The measured ionization energy of Rh is 7.46 eV. The element Mg has an ionization energy of 7.65 eV.